{"compound": "alpha-aluminium oxide", "system": "Hf-Mg pair (Hf_Al–Mg_Al)", "method": "PBE0", "association energy (positive = bound) for Hf_Al¹⁺ + Mg_Al⁰ -> (Hf_Al–Mg_Al)¹⁺ [eV]": 0.25, "association energy (positive = bound) for Hf_Al¹⁺ + Mg_Al¹⁻ -> (Hf_Al–Mg_Al)⁰ [eV]": 0.57, "association energy (positive = bound) for Hf_Al⁰ + Mg_Al¹⁻ -> (Hf_Al–Mg_Al)¹⁻ [eV]": 0.13, "association energy (positive = bound) for Hf_Al¹⁻ + Mg_Al¹⁻ -> (Hf_Al–Mg_Al)²⁻ [eV]": -0.15}
{"compound": "Li4AmAs2", "space_group": "R-3m", "method": "r2SCAN meta-GGA", "As-site V_zz [×10²¹ V/m²]": 2.83, "As-site field-gradient asymmetry parameter": 0.00, "magnitude of C_Q(As) [MHz]": 21.3, "frequency of the uppermost As NQR line [MHz]": 10.6}
{"compound": "La6GaSn", "space_group": "P4/mmm", "method": "r2SCAN meta-GGA", "remark": "metallic, and in good metals electrons carry most of the heat", "Pugh's ratio B/G": 1.81, "longitudinal sound velocity v_L [km/s]": 3.27, "transverse sound velocity [km/s]": 1.84, "v_m [km/s]": 2.05, "Debye temperature [K]": 194, "amorphous limit of the lattice thermal conductivity [W m-1 K-1]": 0.39}
{"compound": "wurtzite AlN", "space_group": "P63mc", "system": "interstitial N next to interstitial N", "method": "r2SCAN meta-GGA", "remark": "the host may rearrange around N_i–N_i(-4); N_i–N_i(-4) may not be converged", "(4-/2-) transition level above the valence band [eV]": 4.61}
{"compound": "Ti2Fe2Ni2GaAl", "space_group": "P-4m2", "method": "r2SCAN meta-GGA", "partial DOS of Ti 3d states at E_F per eV and Ti atom": 0.46, "partial DOS of Fe 3d states at E_F per eV and Fe atom": 0.45, "partial DOS of Ni 3d states at E_F per eV and Ni atom": 0.42, "partial DOS of Ga 4s states at E_F per eV and Ga atom": 0.019, "partial DOS of Ga 4p states at E_F per eV and Ga atom": 0.18, "partial DOS of Al 3p states at E_F per eV and Al atom": 0.19}
{"compound": "lanthanum fluoride molybdate", "space_group": "C2/m", "system": "(110) surface, a half layer of O termination above a half layer of O and Mo", "method": "r2SCAN meta-GGA", "displacement of surface oxygen atoms away from the middle of the slab [angstrom]": 0.07}
{"compound": "calcium metaniobate", "space_group": "C2/m", "system": "-0.5% biaxial strain in the (001) plane", "method": "BEEF-vdW", "average volume per atom [A^3/atom]": 14.2, "experimental value": "unstrained CaNb2O6 (Pbcn): volume 12.41 Å³/atom (diffraction)"}
{"compound": "C22H28N6O8Zn", "space_group": "P-1", "method": "r2SCAN+rVV10", "calculated E_g (direct) [eV]": 3.02}
{"compound": "Ta4CuGe", "space_group": "I422", "method": "PBEsol with spin–orbit coupling", "superconducting energy gap [meV]": 0.037, "superconducting London penetration depth [nm]": 68, "SC coherence length (ξ) [nm]": 1500, "renormalized Sommerfeld coefficient γ_0(1 + λ_ep) [mJ/(K² mol of formula units)]": 11, "sum of the spin-up and spin-down DOS at the Fermi energy [per eV per atom]": 0.56, "plasma frequency [eV]": 3.4}
{"compound": "Ca5As4", "space_group": "Cmce", "system": "valence-band holes", "method": "r2SCAN with spin–orbit coupling", "remark": "The undoped crystal's own electrons and holes change the coefficient by 10 μV/K or more up to 10¹⁹ per cm³ at 600 K and up to 10²⁰ at 900 K, and the second set's often at heavier doping and lower temperature too. Those values, of which some even have their sign reversed, hang on the gap, and on giving electrons and holes the same relaxation time. r2SCAN usually makes a gap too narrow. HSE06 gives these bands a gap of 0.80 eV", "Seebeck coefficient S at T = 900 K and doping concentration 1e+18 cm⁻³ [μV K⁻¹]": -64, "Seebeck coefficient S at T = 900 K and doping concentration 1e+19 cm⁻³ [μV K⁻¹]": 20, "Seebeck coefficient S at T = 900 K and doping concentration 1e+20 cm⁻³ [μV K⁻¹]": 205, "Seebeck coefficient S at T = 900 K and doping concentration 1e+21 cm⁻³ [μV K⁻¹]": 81}
{"compound": "BaPd4In6", "space_group": "P-6m2", "method": "r2SCAN meta-GGA", "partial DOS of Ba 5d states at E_F per eV and Ba atom": 0.38, "partial DOS of Pd 4d states at E_F per eV and Pd atom": 0.20, "partial DOS of In 5s states at E_F per eV and In atom": 0.075, "partial DOS of In 5p states at E_F per eV and In atom": 0.29}
{"compound": "Sr2ScIr4Sn3", "space_group": "P-4m2", "method": "r2SCAN meta-GGA", "average volume per atom [A^3/atom]": 22.1}